Experimentally, BN (F-43m) has a volume of 5.91 Å³/atom (diffraction). We ran rev-vdW-DF2 on boron nitride (BN) (P-6m2, hexagonal) and found that its mean atomic volume is 9 Å3/atom.
When Cl8O5Re3 (C2, monoclinic) is calculated with r2SCAN+rVV10 (remark: the magnetic order is undecided), the maximum local magnetic moment is 0.36 μ_B, the μ_0M_s is 0.04 T and the absolute spin polarisation at the Fermi level is 57 %.
We ran r²SCAN on MgS4Ta2 (Pnnm, orthorhombic) and found that its E_f is -1.4 eV per atom.
When magnesium germanium nitride (MgGeN2) (R-3m, rhombohedral) is calculated with PBEsol, the mean atomic volume is 9 Å3/atom.